DFT results

Q: What does RS-DDH give for Li2PbS3 (No. 44) (cell parameters taken from Li2SnS3)?
A: The theoretical band-gap energy is 2.2 eV.

Q: What does r2SCAN give for La8CuAl2 (No. 12)?
A: The PDOS(E_F) of lanthanum 5d orbitals per eV per atom of La is 0.83, the PDOS(E_F) of lanthanum 4f orbitals per eV per atom of La is 0.10, the PDOS(E_F) of copper 3d orbitals per eV per atom of Cu is 0.094 and the PDOS(E_F) of aluminum 3p orbitals per eV per atom of Al is 0.25.

Q: What does r2SCAN give for LaMgAgIn (No. 216)?
A: The number of electrons in occupied 5s states per In atom is 1.3, the DOS-weighted average of E − E_F over occupied In 5s states is -5.58 eV, the number of electrons in occupied 5p states per In atom is 2.6 and the DOS-weighted average of E − E_F over occupied In 5p states is -1.87 eV.

Task: estimate the r2SCAN result for MgHgF4 (P21/c).
Answer: mean atomic volume 13 Å3/atom

Q: What does r2SCAN give for Cd substituting for Al (next to 8 Al and 4 Ta) in TiTaNiAl5 (P4/mmm) (1 in 20)?
A: The lattice parameter along the a axis is 3.821 Å, the lattice parameter c is 8.409 Å, the average bond length at the dopant site (12 nearest neighbors) is 2.874 Å and the relative change in volume per atom is 1.478 %.

Q: What does PET-OMAD-S (machine-learned potential) give for WZ GaAs ((11-20) plane strained biaxially by -1%)?
A: The mean atomic volume is 22 Å3/atom.
As measured, unstrained GaAs (F-43m) has a volume of 22.59 Å³/atom (diffraction).

Task: estimate the r²SCAN+U result for BaCuBe2F8 (No. 12).
Answer: mean Bader atomic volume of barium 24.6 Å^3, mean Bader atomic volume of copper 8.7 Å^3, mean Bader atomic volume of beryllium 1.3 Å^3 and mean Bader atomic volume of fluorine 15.1 Å^3

Task: estimate the r2SCAN result for ferroelectric CsH2PO4 (remark: signs depend on the cell's orientation).
Answer: piezo constant e14 0.00 C/m2, piezo constant e16 -0.02 C/m2, piezo constant e21 -0.02 C/m2, piezo constant e22 -0.01 C/m2, piezo constant e23 -0.10 C/m2 and piezo constant e25 0.01 C/m2

Q: What does PBEsol give for Ga2S5 (No. 87) (remark: without LO-TO splitting)?
A: The highest Γ-point phonon frequency is 416 1/cm.

Q: What does r²SCAN+rVV10 give for KCePdSe3 (P21/m)?
A: The unscreened plasma frequency is 1.36 eV, the √⟨v_F²⟩ is 2.82 ×10⁵ m/s, the ρ·λ is 75.4 ×10⁻¹⁶ Ω m², the minimum plasma frequency is 0.18 eV, the maximum plasma energy ħω_p is 2.32 eV and the figure of merit ρλ along the optimal transport axis is 25.9 ×10⁻¹⁶ Ω m².

Task: estimate the r2SCAN result for Ca2ZnAsP (Cmc21) (at 300 K).
Answer: κ-weighted median phonon group velocity for transport along the most conductive direction 2.2 km s⁻¹ and median phonon lifetime (heat-carrying modes, κ_max direction) 7.4 ps

Task: estimate the PBEsol result for ordered ZnSe0.25S0.5Te0.25 (No. 8) (uniaxial strain ε = +1.2% along [100]).
Answer: mean atomic volume 22 Å3/atom

Q: What does HSE06 give for NaInAs (No. 12)?
A: The theoretical direct band gap is 0.93 eV and the theoretical E_gap with SO coupling is 0.73 eV.

Q: What does r²SCAN + SOC give for holes in AgGaGeSe4 (No. 82)?
A: The Seebeck coefficient (1e+18 cm⁻³ doping, 300 K) is 738 uV/K, the Seebeck coefficient (1e+19 cm⁻³ doping, 300 K) is 540 uV/K, the Seebeck coefficient (1e+20 cm⁻³ doping, 300 K) is 344 uV/K and the Seebeck coefficient (1e+21 cm⁻³ doping, 300 K) is 154 uV/K.

Q: What does r2SCAN give for tin-119 Mössbauer spectra of Mg2HfSnN4 (No. 10)?
A: The δ_IS (Sn, rel. to CaSnO3 or SnO2) is 0.54 mm/s, the quadrupolar splitting for Sn is -0.29 mm/s, the electric field gradient V_zz at Sn is 3.33 ×10²¹ V/m² and the EFG asymmetry parameter η at the Sn site is 0.46.

Task: estimate the r2SCAN result for Sr3PtAg (No. 14).
Answer: theoretical E_gap with SO coupling 0.00 eV

Task: estimate the r2SCAN result for VPd5As (No. 123).
Answer: formation energy per atom -0.4 eV atom⁻¹

Q: What does r²SCAN with HSE06 band edges give for Ti on Te's site in CaTiTeO6 (P312) (remark: further charges may be stable)?
A: The ZPL energy for electron capture by the -1 charge state is 2.36 eV, the E_rel (e⁻ capture at q = -1) is 1.19 eV, the mean phonon energy E_ph for capture of an electron by the -1 charge state is 56 meV, the lower bound on the Huang–Rhys factor S for electron capture in charge state -1 is 21.1, the classical electron capture barrier for charge state -1 is 0.29 eV and the PL peak position for radiative electron capture by the -1 charge state is 1.17 eV.

Q: What does r2SCAN give for Sc5Ga2Te2 (No. 64)?
A: The μ_0M_s is 0.17 T and the spin polarization at E_F is 83 %.

Q: What does r²SCAN + SOC give for electrons in LaP3O9 (C2221) (remark: The electrons are so heavy that they may hop rather than move in bands, which the calculation assumes)?
A: The Seebeck coefficient (1e+18 cm⁻³ doping, 900 K) is -845 uV/K, the Seebeck coefficient (1e+19 cm⁻³ doping, 900 K) is -646 uV/K, the Seebeck coefficient (1e+20 cm⁻³ doping, 900 K) is -448 uV/K and the Seebeck coefficient (1e+21 cm⁻³ doping, 900 K) is -248 uV/K.

Task: estimate the r²SCAN shifted to the HSE06 gap result for Cs2CuF6 (No. 139).
Answer: RI at 589 nm (polarization ⊥ c) 1.77 and refractive index n in the crystallographic c direction at λ = 589 nm 1.88

Task: estimate the r²SCAN+rVV10 result for the (100) surface of BaCo2Ga5 (Immm) (8.1 Å film).
Answer: E_surf 1.3 J m⁻²

Q: What does r2SCAN give for HfZr2Co2 (No. 127)?
A: The hyperbolic spectral bandwidth Δ(ħω) is 0.00 eV and the average interband ε₂ between 800 and 2500 nm is 50.

Task: estimate the r²SCAN+rVV10 result for single-layer PdS2 contacted by Cr(110) (remark: the sheet didn't stay whole).
Answer: ideal work of separation (unrelaxed) 6.035 J m⁻², equilibrium interlayer distance d_eq 1.70 Å, work function Φ of the contact 4.995 eV and ΔE_vac on adding the sheet 0.383 eV